First-principles data

We ran DFT (PBEsol) on AlBN2 [R3m] (-1% uniaxial strain along [0001]) and found that its frequency of the lowest Γ-point optical mode (negative values denote imaginary frequencies) is 300.2 1/cm, its average lattice thermal conductivity at 300 K is 30.69 W/m-K, its phonon thermal conductivity perpendicular to the c-axis at 300 K is 26.32 W/m-K and its mean κ_lat of the monoisotopic crystal at T = 300 K is 31.04 W/m-K.
When rhombohedral aluminum carbide [R-3m] is calculated with PET-OMat-S (machine-learned potential) (remark: without LO-TO splitting), the highest-frequency Γ mode without LO–TO splitting is 824 1/cm. Experimentally, it has a highest zone-centre phonon of 864.4 cm⁻¹ (powder, Raman).
When KAu2F7 (potassium gold fluoride) [C2/c] is calculated with DFT (r2SCAN), the average volume per atom is 16.9 Å³ per atom.
When ScAlGaN3 [P3m1] is calculated with PET-MAD-S 1.6 (machine-learned potential), the incompressibility is 236 GPa.
We ran DFT (r2SCAN) on a neutral Va(Te) center (next to 3 As) in Ge2As2Te5 [P-3m1] (36-site supercell) (remark: doubtful: the moment doesn't fit the electron count, so bands are partly filled on this k-mesh) and found that its net magnetic moment of the simulation cell (spin only) is 1.558 μB and its max. atomic spin moment m_s is 0.194 μB.
We ran Boltzmann equation in PBEsol on monoclinic ZrO2 [P21/c] (temperature: 300) and found that its orientation-averaged κ_lat at T = 300 K from PBEsol is 10.08 W/m-K. Measurements on it find a thermal conductivity of 7.1 W/(m K) (monoclinic, ceramic, 298 K, undoped).
We ran DFT (r2SCAN) on BaFeMo2O8 (barium iron molybdenum oxide) [P-3m1] and found that its maximum local magnetic moment is 3.45 μB.
We ran PBE+D3(BJ) on MgCdSTe [P3m1] and found that its average volume per atom is 28.9 Å³ per atom.
We ran DFT (r2SCAN) on LuBi2AuO4 (lutetium bismuth gold oxide) [P4/mmm] and found that its average volume per atom is 16.4 Å³ per atom.
When SnIr2Se3 [Pm] is calculated with r²SCAN+rVV10, the average volume per atom is 19.9 Å³ per atom.
When NaNO3 [R32] is calculated with r²SCAN, of the electrons alone, the refractive index n is 1.478 and the optical anisotropy Δn is 0.214. As measured, NaNO3 (calcite type, R-3c) has a size of the birefringence of 0.25 (single crystal, optically negative). As measured, NaNO3 (nitratine, R-3c) has a refractive index of 1.5 (at 589 nm, mean refractive index).
We ran hybrid DFT (HSE06) on CsCl-type sodium fluoride and found that its theoretical band gap is 8.33 eV. Measurements on NaF (Fm-3m) find a band gap of 11.5 eV.
When ilmenite-type potassium metaantimonate is calculated with DFT (PBEsol), the average volume per atom is 15.4 Å³ per atom. In the lab, it shows a volume of 15.11 Å³/atom (diffraction).
When ScTiN2 (scandium titanium nitride) [I41/amd] is calculated with DFT (r2SCAN), the minimum plasma frequency over polarization directions is 4.56 eV, the solar absorptance of a flat surface is 44 %, the T_vis (daylight, 200 nm thick film) is 3 % and the intermediate principal plasma energy normalized to the largest is 1.
When Li2CuN (lithium copper nitride) [P-3m1] is calculated with r²SCAN+rVV10, the magnetization M is 0.00 μ_B/atom.
We ran RPBE on L10 titanium aluminide (+1% [110] uniaxial strain) and found that its theoretical band gap is 0.00 eV. As measured, unstrained TiAl (phase not stated) has a band gap of 0 eV (metallic, no gap).